Simulation summary

According to PBEsol, NbVCN in P3m1 has a phonon-limited resistivity at 300 K of 25 μΩ cm. At the r2SCAN level, Ba2MnCd2As2O2 in I4/mmm shows a density of 6.46 g/cm³ and a cohesive energy of 3.83 eV/atom. According to r2SCAN, Rb2Ti2O5 in C2/m has an electronic permittivity of 3.39, a lowest optical vibration at Γ of 60 cm⁻¹ and a highest vibration at Γ, with the longitudinal shift of 923 cm⁻¹. At the PBEsol level, rock-salt RbBr in Fm-3m (at 1.5 GPa) shows a volume of 37 Å³/atom. When RbBr (Fm-3m) at ambient pressure is measured, the volume is 40.65 Å³/atom (diffraction). At the PBEsol+DMFT at 600 K with a fixed double counting level, Ti2OTe2 in I4/mmm (double counting: fixed, kelvin: 600) shows a magnetic ions' share of the states at the poorer edge of the gap by DMFT, taken as 0 if there is no gap or a wide band sets it of 0.0 %. At the PBEsol level, HfNbCN in P3m1 shows an elastic constant C13 of 143.6 GPa, an elastic constant C33 of 593.6 GPa, an elastic constant C44 of 125.0 GPa, a Drude plasma energy (mean over directions) of 3.412 eV, a Drude plasma energy (in the basal plane) of 2.784 eV and a Drude plasma energy (along c) of 4.407 eV. At the r2SCAN level, KScF4 in Cmcm shows a bulk modulus of 43 GPa. At the r2SCAN+rVV10 level, MgAl2S4 in R-3m shows a volume of 21 Å³/atom. When MgAl2S4 (Pnma) is measured, the volume is 19.10 Å³/atom (diffraction). At the r2SCAN+rVV10 level, MgV2O6 in C2 shows a volume of 16 Å³/atom. In the lab, MgV2O6 (C2/m) shows a volume of 11.28 Å³/atom (diffraction). According to r2SCAN+rVV10, Rb2CuGaP2 in Pmmn has a volume of 25 Å³/atom. According to HSE06, Pd3S4Cl2 in C2/m has a theoretical least direct gap of 1.72 eV. At the PBE level, GaAl3O6 in R-3 shows a volume of 9 Å³/atom. At the r2SCAN level, Li15Cu8Ge6 in R-3m (wavelength: 633, thickness: 10) shows a least plasma energy over polarisations of 3.66 eV, a ratio of the second-greatest to the greatest of the three principal plasma energies of 1, a width of the clear window above the lowest plasmon of 0.00 eV, a reflectance at 633 nm of 68 %, a plasmonic quality −ε1/ε2 at 633 nm of 1.28 and a lightness L* of 78. According to HSE06, tetragonal LaBiOS2 has a theoretical least direct gap of 1.25 eV. When it is measured, the band gap is 1.0 eV (tetragonal layered, CeOBiS2 type, powder, diffuse reflectance). According to PBEsol, NaCl (ε_biax = +0.75% in the (001) plane) has a volume of 22 Å³/atom. When unstrained NaCl (Fm-3m) is measured, the volume is 22.43 Å³/atom (298 K, diffraction). According to PBE, Ni3InN in Pm-3m has a density of states within about 0.2 eV of the Fermi level of 0.356 states/eV per atom.